Calculated properties

monoclinic Rb₃HgF₅ [No. 15] was studied in r2SCAN+rVV10, where its ΔEf equals -2.49 eV/atom. rhombohedral LISe (LiInSe₂) [No. 166] was studied in r2SCAN+rVV10, where its net magnetic moment μ equals 0.00 μ_B/atom. tetragonal LiNiPd₂ [No. 139] (double counting: fixed, kelvin: 600) was studied in PBEsol+DMFT at 600 K with a fixed double counting, paramagnetic, where its DMFT spectral gap in the paramagnetic state equals 0.0 eV, its max. long-lived local moment mz (DMFT, PM phase) equals 0.7 μ_B and its largest unscreened (instantaneous) local moment along one axis within DMFT equals 1.06 μ_B. cubic LiMg₂Pd [No. 225] was studied in r2SCAN, for the best-conducting or the mean polarisation (remark: above a zero of ε1 at 3.20 eV that is too damped to count), where its ħω_p of the lowest plasmon (most conductive polarisation or polarisation average) equals 8.70 eV. Ti2AlCu [P4mm] was studied in DFT-PBE (remark: doubtful: it includes the strain energy of another functional's geometry), where its ΔEf equals -0.22 eV/atom. aluminum-doped 4H-SiC with a doping concentration of 10^20.7 cm⁻³, annealed at 1250 °C after growth at 2200 °C, an anion share of 1 and a hydrogen pressure of 10^−4 bar was studied in HSE06 defect energies in mass action (remark: hydrogen from H2 or its compound with the anion, whichever gives it the lower chemical potential), where its common logarithm of the number of holes per cubic centimeter equals 20.36, its log₁₀ of the solute saturation concentration in cm⁻³ equals 20.30 and its supersaturation expressed as a chemical potential difference equals 0.460 eV. monoclinic lithium zirconium oxide was studied in r2SCAN+rVV10, where its m*_DOS,e equals 0.92 mₑ, its m*e along the lightest axis equals 0.52 mₑ, its effective electron mass mn* in the direction of largest mass equals 2.43 mₑ, its energy separation to the next conduction band at the CBM equals 1.47 eV, its density of states effective mass of holes mdh equals 2.93 mₑ and its mh* along the lightest direction equals 1.65 mₑ. Within DFT-HSE06, monoclinic RbRhF₄ [No. 15] is found to have a theoretical electronic band gap of 3.01 eV. monoclinic Hg₃V₂O₈ [No. 14] was studied in DFT-r2SCAN, where its net magnetic moment μ equals 0.00 μ_B/atom. Within DFT-PBEsol, ferroelectric sodium nitrite (+1.5% shear strain between [010] and [100]) is found to have a K0 of 27 GPa. When unstrained NaNO2 (Imm2) is measured, the bulk modulus is 21.9 GPa (single crystal, diamond-anvil single-crystal XRD). Within DFT (LDA), rhombohedral lithium gallium ditelluride (LiGaTe₂) [No. 160] (remark: doubtful: it includes the strain energy of another functional's geometry) is found to have a ΔEf of -0.47 eV/atom. rhombohedral ZrV₂H₃ [No. 166] (compare: mixture) was studied in RPBE against the same mixture, where its RPBE reaction energy for formation from the competing phases equals 55 meV atom⁻¹. Ra2TiO4 [P21/c] was studied in DFT-HSE06, where its theoretical smallest direct gap equals 5.42 eV and its theoretical density equals 7.04 g/cm³. Within DFT-HSE06, Lu4TaNb3O16 [P2] is found to have a theoretical electronic band gap of 5.21 eV. cubic CrCl [No. 225] was studied in r2SCAN+U, where its largest atom-resolved magnetic moment equals 4.22 μ_B, its saturation magnetisation μ_0M_s equals 0.00 T, its abs((N_↑ − N_↓)/(N_↑ + N_↓)) at EF equals 0.0 % and its energy of the lowest non-ferromagnetic order relative to the ferromagnetic state equals -59 meV per magnetic atom. cubic Ti₃InGe [No. 221] was studied in DFT-PBEsol, where its lowest zone-center optical phonon frequency (negative if imaginary) equals -104.8 cm⁻¹. monoclinic InGa₂Se₃ [No. 8] was studied in r2SCAN+rVV10, where its theoretical Kane energy parameter of the lowest vertical band-to-band transition equals 2.79 eV. Within MACE-MPA-0 (machine-learned potential), orthorhombic NbMo [No. 67] is found to have a ΔEf of -0.06 eV/atom. Within DFT-r2SCAN, ceria (CeO2) [Fm-3m] (+1.5% biaxial strain in the (001) plane) is found to have a theoretical density of 6.971 g/cm³, a mean nearest-neighbour distance of 2.370 angstrom, a minimum first-shell distance around Ce of 2.370 angstrom, a maximum first-shell bond length around cerium of 2.370 angstrom and a strain component in the direction normal to (001) of -0.847 %. As measured, unstrained CeO2 (Fm-3m) has a density of 7.3 g/cm³ (approximate). Within PBE+SOC, cubic thallous chloride (TlCl) [No. 225] is found to have an electron effective mass of 0.35 mₑ. As measured, TlCl (CsCl structure, Pm-3m) has an electron mass of 0.56 m_e (polaron mass, R point). Within r2SCAN+rVV10, cubic Cs₃CoCl₆ [No. 225] is found to have a theoretical density of 3.53 g/cm³, an energy relative to the most stable decomposition products of 47 meV atom⁻¹ and a cohesive energy (E_coh) of 3.30 eV/atom. Within DFT-r2SCAN, Li2MnBr4 [Cmmm] is found to have a net magnetic moment μ of 0.00 μ_B/atom. Si:In (N_In = 10^18 cm⁻³, T_growth = 900 °C) was studied in r2SCAN, where its common logarithm of the number of holes per cubic centimeter equals 17.69, its log₁₀ of the solute saturation concentration in cm⁻³ equals 17.23 and its supersaturation expressed as a chemical potential difference equals 0.184 eV. Within r2SCAN+rVV10 with independent particles and HSE06's gap, at long wavelengths, tetragonal RaTeI [No. 100] is found to have a long-wavelength birefringence in the independent-particle approximation of 0.736 and a long-wavelength refractive index (IPA) of 2.75. NiSi2 [Fm-3m] was studied in DFT-r2SCAN, where its atomic volume equals 13.0 Å³ per atom. When it is measured, the volume is 13.17 Å³/atom (diffraction). Within DFT-PBEsol, a vanadium-for-tantalum substitution in orthorhombic TaMoCo₃Ni₃ [No. 38] (1 in 4) is found to have a cell parameter a of 4.079 angstrom, a length of lattice vector b of 5.059 angstrom, a cell length c of 8.767 angstrom, an average distance from the impurity site to the 12 nearest atoms of 2.498 angstrom and a ΔV/V (per-atom volumes) of -1.143 %. tetragonal mercuric bromoiodide (HgIBr) [No. 105] was studied in r2SCAN+D3, where its theoretical density equals 6.12 g/cm³ and its energy relative to the most stable decomposition products equals 24 meV atom⁻¹. Within PBEsol+DMFT at 600 K, tetragonal lithium cobalt orthosilicate (Li₂CoSiO₄) [No. 121] (double counting: following, kelvin: 600) is found to have a relative DMFT spectral weight of the magnetic ions at the poorer gap edge (taken as 0 for no gap or a gap set by a wide band) of 86 % and an average long-lived magnetic moment of the Co atoms from DMFT of 2.9 μ_B. Within PET-OMAD-S (machine-learned potential), hexagonal molybdenum monophosphide (MoP) [No. 187] (remark: without LO-TO splitting) is found to have an ω_max(Γ) of 401 cm⁻¹. As measured, it has a highest zone-centre phonon of 409 cm⁻¹ (single crystal, Raman at room temperature). hexagonal Tm₂In [No. 194] was studied in DFT-PBEsol, where its f-electron excitation energy to the unoccupied bands in the Hubbard-I approximation equals 4.7 eV. hexagonal Ti₃Cr₃SiP₂ [No. 189] was studied in DFT-r2SCAN, where its largest atom-resolved magnetic moment equals 2.17 μ_B, its saturation magnetisation μ_0M_s equals 0.50 T, its abs((N_↑ − N_↓)/(N_↑ + N_↓)) at EF equals 6 % and its energy of the lowest non-ferromagnetic order relative to the ferromagnetic state equals 58 meV per magnetic atom. orthorhombic BaZn₅ [No. 63] was studied in DFT-r2SCAN, where its atomic volume equals 19.6 Å³ per atom.